monoclinic MgCdHf₂Ti₂O₁₀ (Cm, #8) by TASK => median ħω of optical transitions 8.741 eV
orthorhombic K₂Te₃ (Pnma, #62), N dopant on a Te site (N_Te), site 4c at 0.02 0.25 0.7, in the growth that favours it most by r2SCAN+rVV10 with HSE06 band edges => formation energy in the -1 charge state with the Fermi level at the valence band maximum 4.71 eV
SrZr6O2F22 (P63mc) by DFT (r2SCAN) => EFG Vzz (Sr) -0.25 ×10²¹ V/m², asymmetry parameter of the electric field gradient at Sr 0.00, magnitude of e²qQ/h at the Sr site 1.83 MHz, highest ν_NQR(Sr) 0.306 MHz
orthorhombic Rb₂Na₂ZrTe₄ (C222, #21) by r2SCAN+rVV10 => volume per atom 40.9 Å³/atom
MnPd3Ag2 (Cmmm) by DFT (r2SCAN) => largest sphere-integrated spin magnetisation 4.17 μ_B
tetragonal Rh₄AgZn₅ (P4/mmm, #123) by DFT (r2SCAN) => optical dielectric constant (real part, 633 nm) -2.8, imaginary relative permittivity (2nk) at 633 nm 18
barite-type SrSO₄, on the r2SCAN+rVV10 structure by DFT (r2SCAN) (remark: of the electrons alone, at long wavelengths) => RI 1.65, n_max − n_min 0.0125 [lab value: refractive index 1.62 (celestite, at 589 nm), size of the birefringence 0.009 (celestine, at 589 nm, gamma minus alpha)]
monoclinic BaUTe₄ (C2/m, #12) by r2SCAN+rVV10 => NN Te–Te separation 2.76 Å, U–Te nearest-neighbor distance 3.16 Å, Ba–Te nearest-neighbor distance 3.45 Å
Co4Cu5Ni (P2/m), -0.8% uniaxial strain along [100] by DFT-PBEsol => near-Fermi-level density of states (DOS, window half-width ≈ 0.2 eV) 1.119 states/eV per atom, electron spin polarization in an energy window around EF -66.34 %, largest on-site spin moment 1.637 μ_B, strain energy per atom 0.483 meV atom⁻¹, uniaxial stress (+ tensile, − compressive) -1.603 GPa
cubic ZnTe, N–vacancy complex (N_Te–V_Zn) by hybrid DFT (HSE06) (remark: N_Te–v_Zn can rearrange into a lower defect; shallow levels aren't counted) => q_min (most negative stable charge) -3 e
10H-ZnS, -1.6% biaxial strain in the (0001) plane by SevenNet-l3i5 (machine-learned potential) => volume per atom 19.8 Å³/atom [lab value: unstrained ZnS (10-layer polytype, P63mc): volume 19.76 Å³/atom (diffraction)]
cubic Sc₂AgGa (Fm3̄m, #225) by MACE-MPA-0 (machine-learned potential) => lowest ω_opt(Γ) (< 0 if imaginary) 75.67 cm^-1